Calculated properties

C6H15NO4 in C2
functional: r2SCAN with spin–orbit coupling
r2SCAN gap with the coupling: 4.88 eV

Cs2Mg(SO4)2·6H2O in P21/c
functional: r2SCAN with spin–orbit coupling
r2SCAN gap with the coupling: 5.78 eV

monoclinic Tl3AtF2 in #11
functional: r2SCAN with spin–orbit coupling
r2SCAN gap with the coupling: 1.76 eV

monoclinic CsKNaCl3 in #11
functional: r2SCAN with spin–orbit coupling
r2SCAN gap with the coupling: 5.38 eV

hexagonal MgAs2O6 in #193
functional: r2SCAN with spin–orbit coupling
r2SCAN gap with the coupling: 3.91 eV

orthorhombic CH3Cl3Sn in #62
functional: r2SCAN with spin–orbit coupling
r2SCAN gap with the coupling: 4.23 eV

triclinic AuSbS2 in #2
functional: r2SCAN with spin–orbit coupling
r2SCAN gap with the coupling: 1.24 eV

alpha-CsSO2F in #62
functional: r2SCAN with spin–orbit coupling
r2SCAN gap with the coupling: 4.98 eV

cubic ZnO2 in #205
functional: r2SCAN with spin–orbit coupling
r2SCAN gap with the coupling: 2.88 eV
expt.: ZnO2 (Pa-3): band gap 4.6 eV (nanostructure, optical absorption)

orthorhombic CsCuBrCl in #63
functional: r2SCAN with spin–orbit coupling
r2SCAN gap with the coupling: 2.04 eV

tetragonal YAuSe2 in #113
functional: r2SCAN with spin–orbit coupling
r2SCAN gap with the coupling: 0.66 eV

tetragonal CuScOS in #129
functional: r2SCAN with spin–orbit coupling
r2SCAN gap with the coupling: 1.82 eV

triclinic C16H20N10O4S2Zn in #2
functional: r2SCAN with spin–orbit coupling
r2SCAN gap with the coupling: 2.89 eV

triclinic C16H11NO in #2
functional: r2SCAN with spin–orbit coupling
r2SCAN gap with the coupling: 2.25 eV

raspite-type PbWO4
functional: r2SCAN with spin–orbit coupling
r2SCAN gap with the coupling: 2.98 eV
expt.: optical gap 3.75 eV (6 K, exciton band from reflectance with Kramers-Kronig analysis)